First-principles data

Task: estimate the DFT-r2SCAN result for trigonal W3Re2B4C3 (P3m1, trigonal).
Answer: bulk modulus 380 GPa

Task: estimate the DFT-r2SCAN result for monoclinic MgBe2H6 (C2/c, monoclinic).
Answer: bulk modulus 31 GPa

Q: What does r²SCAN+U give for CoPtF6 (R-3)?
A: The bulk modulus is 42 GPa.

Q: What does DFT-HSE06 give for orthorhombic Ag2MnZrSe4 (Fmm2, orthorhombic)?
A: The bulk modulus is 47 GPa.

Q: What does DFT-r2SCAN give for tetragonal La2RuCu3Sn4 (P-4m2, tetragonal)?
A: The bulk modulus is 89 GPa.

Task: estimate the DFT-PBEsol result for hexagonal NaNbS2 (P6_3/mmc, hexagonal).
Answer: bulk modulus 83 GPa

Task: estimate the DFT-r2SCAN result for tetragonal VCuGa2 (P4/mmm, tetragonal).
Answer: bulk modulus 132 GPa

Q: What does r²SCAN+rVV10 give for tetragonal Y3Ru2Hg (P4/mmm, tetragonal)?
A: The bulk modulus is 98 GPa.

Q: What does r²SCAN+rVV10 give for trigonal NiRh2Zn3 (P-3m1, trigonal)?
A: The bulk modulus is 195 GPa.

Task: estimate the r²SCAN+rVV10 result for Sr3Cd2Sb2F4 (I4/mmm).
Answer: bulk modulus 55 GPa

Q: What does SevenNet-0 (machine-learned potential) give for rhombohedral Ba3CaPt6Cu2 (R3m, rhombohedral)?
A: The bulk modulus is 100 GPa.

Q: What does DFT-r2SCAN give for tetragonal TbZnSn2 (P4/nmm, tetragonal)?
A: The bulk modulus is 68 GPa.

Q: What does r²SCAN+rVV10 give for orthorhombic acetic acid (C2H4O2)?
A: The bulk modulus is 12 GPa.

Task: estimate the DFT-r2SCAN result for Ta2Fe3Co (R-3m).
Answer: bulk modulus 204 GPa

Task: estimate the revTPSS result for NaCrSi2O6 (C2/c).
Answer: bulk modulus 120 GPa
As measured, it has a bulk modulus of 127.5 GPa (single crystal, single-crystal X-ray P-V data to 9.28 GPa).

Q: What does DFT-PBEsol give for rhombohedral Mg2CdZnO4 (R-3m, rhombohedral)?
A: The bulk modulus is 160 GPa.

Q: What does DFT-r2SCAN give for Hf3Rh2C2 (I4/mmm)?
A: The bulk modulus is 220 GPa.

Q: What does DFT-r2SCAN give for monoclinic Nb2V4O9 (Cc, monoclinic)?
A: The bulk modulus is 176 GPa.

Task: estimate the DFT-r2SCAN result for Ce2NiRu (P21/c).
Answer: bulk modulus 79 GPa

Q: What does DFT-r2SCAN give for orthorhombic NaCdZn2AlSe5 (P2_12_12_1, orthorhombic)?
A: The bulk modulus is 45 GPa.

Task: estimate the DFT-r2SCAN result for HfCrFeAl (F-43m).
Answer: bulk modulus 134 GPa

Task: estimate the DFT-r2SCAN result for monoclinic Y6PSe5 (C2/m, monoclinic).
Answer: bulk modulus 80 GPa

Task: estimate the DFT-PBEsol result for orthorhombic InGa2AlSb4 (Amm2, orthorhombic).
Answer: bulk modulus 49 GPa

Q: What does DFT-r2SCAN give for Zr3Os2Hg2 (I4/mmm)?
A: The bulk modulus is 125 GPa.

Task: estimate the DFT-r2SCAN result for tetragonal UPdGa5 (P4/mmm, tetragonal).
Answer: bulk modulus 99 GPa

Task: estimate the r²SCAN+U result for monoclinic GdBi3Fe4O12 (Pm, monoclinic).
Answer: bulk modulus 182 GPa

Q: What does DFT-r2SCAN give for Mg2FeRh5B2 (P4/mbm)?
A: The bulk modulus is 200 GPa.

Task: estimate the DFT-r2SCAN result for rhombohedral Co3Zn2Ge2 (R-3m, rhombohedral).
Answer: bulk modulus 151 GPa

Q: What does DFT-PBEsol give for monoclinic BaPb2V6O18 (C2, monoclinic)?
A: The bulk modulus is 49 GPa.

Q: What does MACE-MPA-0 (machine-learned potential) give for tetragonal K4GaI5 (I4, tetragonal)?
A: The bulk modulus is 11 GPa.

Task: estimate the DFT-r2SCAN result for orthorhombic AuSc6S4 (Cmcm, orthorhombic).
Answer: bulk modulus 100 GPa

Task: estimate the PET-OMat-S (machine-learned potential) result for tetragonal HfGaAl2 (I4/mmm, tetragonal).
Answer: bulk modulus 105 GPa